DFT results

- Y3ScO6 (#148): HSE06+BSE binding energy of the first direct exciton 0.868 eV, energy of the lowest optically active exciton 5.388 eV, real part of the complex refractive index at 589 nm with excitonic effects 2.011
- CH4N2Se (P-421m), +3% biaxial strain in the (001) plane, other dimensions held: HSE06+BSE binding energy of the first direct exciton 2.379 eV, energy of the lowest optically active exciton 3.329 eV
- SrCaHgF6 (Imm2): HSE06+BSE binding energy of the first direct exciton 1.723 eV, real part of the complex refractive index at 589 nm with excitonic effects 1.656
- SnCl3Br (#31), under 2 GPa: HSE06+BSE binding energy of the first direct exciton 1.545 eV, energy of the lowest optically active exciton 3.163 eV, real part of the complex refractive index at 589 nm with excitonic effects 1.957
- AlPO4 (Cmcm): HSE06+BSE binding energy of the first direct exciton 0.802 eV, energy of the lowest optically active exciton 6.619 eV, real part of the complex refractive index at 589 nm with excitonic effects 1.695 [measured: AlPO4 (berlinite, hexagonal, P3121): refractive index 1.529 (at 589 nm)]
- xenotime YPO4 (I41/amd): HSE06+BSE binding energy of the first direct exciton 0.981 eV, energy of the lowest optically active exciton 7.146 eV, real part of the complex refractive index at 589 nm with excitonic effects 1.829 [measured: refractive index 1.72]
- ordered CdHf0.5Ti0.5O3 (#146), uniaxial strain ε = -3% along [0001]: HSE06+BSE binding energy of the first direct exciton 0.471 eV, energy of the lowest optically active exciton 4.424 eV, real part of the complex refractive index at 589 nm with excitonic effects 2.303
- CdAuF5 (#2), (001) plane strained biaxially by -2.25%: G0W0+BSE binding energy of the first direct exciton 4.383 eV, energy of the lowest optically active exciton 5.570 eV, real part of the complex refractive index at 589 nm with excitonic effects 1.537
- Ba2MgMoO6 (#225): HSE06+BSE binding energy of the first direct exciton 1.121 eV
- RbO2Cl (#63): HSE06+BSE binding energy of the first direct exciton 3.398 eV, energy of the lowest optically active exciton 3.870 eV
- TeSO4 (#15): HSE06+BSE binding energy of the first direct exciton 2.574 eV, energy of the lowest optically active exciton 1.468 eV
- Ca2LaNbO6 (#146), (0001) plane strained biaxially by -1%: HSE06+BSE (remark: doubtful) binding energy of the first direct exciton 1.099 eV, energy of the lowest optically active exciton 4.639 eV, real part of the complex refractive index at 589 nm with excitonic effects 2.140
- Na5CuO2Te (#123): HSE06+BSE binding energy of the first direct exciton 1.674 eV
- SrCaZr3O8 (#8): HSE06+BSE binding energy of the first direct exciton 0.886 eV, energy of the lowest optically active exciton 4.838 eV, real part of the complex refractive index at 589 nm with excitonic effects 2.045
- CaMnF6 (#166): G0W0+BSE binding energy of the first direct exciton 4.538 eV, energy of the lowest optically active exciton 6.223 eV, real part of the complex refractive index at 589 nm with excitonic effects 1.585
- ordered Cs0.5Rb0.5SbF4 (#5): HSE06+BSE binding energy of the first direct exciton 1.668 eV, energy of the lowest optically active exciton 4.011 eV, real part of the complex refractive index at 589 nm with excitonic effects 1.702
- CSe2 (#136): HSE06+BSE binding energy of the first direct exciton 1.743 eV, energy of the lowest optically active exciton 2.630 eV
- CaMgF4 (#63): HSE06+BSE binding energy of the first direct exciton 1.648 eV, energy of the lowest optically active exciton 6.543 eV, real part of the complex refractive index at 589 nm with excitonic effects 1.452
- CsLiTeBr5Cl (#1): G0W0+BSE binding energy of the first direct exciton 1.229 eV, energy of the lowest optically active exciton 3.608 eV, real part of the complex refractive index at 589 nm with excitonic effects 2.013
- KH4WNS4 (I-4): G0W0+BSE binding energy of the first direct exciton 1.354 eV, energy of the lowest optically active exciton 2.978 eV
- C3H5NTe2 (#2), under 2 GPa: G0W0+BSE binding energy of the first direct exciton 0.739 eV, energy of the lowest optically active exciton 3.160 eV, real part of the complex refractive index at 589 nm with excitonic effects 2.334
- C8H26Al2N4 (P-1), at 3 GPa: G0W0+BSE binding energy of the first direct exciton 0.923 eV, energy of the lowest optically active exciton 5.178 eV, real part of the complex refractive index at 589 nm with excitonic effects 1.765
- SrMgZn2F8 (Cmmm): HSE06+BSE binding energy of the first direct exciton 1.983 eV, real part of the complex refractive index at 589 nm with excitonic effects 1.533
- SrMoO4 (Cmcm): HSE06+BSE binding energy of the first direct exciton 2.101 eV, energy of the lowest optically active exciton 3.734 eV, real part of the complex refractive index at 589 nm with excitonic effects 1.891 [measured: SrMoO4 (scheelite, I41/a): refractive index 1.94 (single crystal)]
- MnSiO3 (#148), (0001) plane strained biaxially by +0.8%: HSE06+BSE binding energy of the first direct exciton 1.139 eV, energy of the lowest optically active exciton 4.087 eV, real part of the complex refractive index at 589 nm with excitonic effects 1.880 [measured: unstrained MnSiO3 (rhodonite, P-1): refractive index 1.733 (at 589 nm)]
- wolframite-type MgWO4 (P2/c), +1.6% biaxial strain in the (001) plane: HSE06+BSE binding energy of the first direct exciton 1.008 eV, energy of the lowest optically active exciton 3.999 eV, real part of the complex refractive index at 589 nm with excitonic effects 2.195 [measured: unstrained MgWO4 (P2/c): refractive index 2.016 (at 1064 nm, middle principal value, prisms)]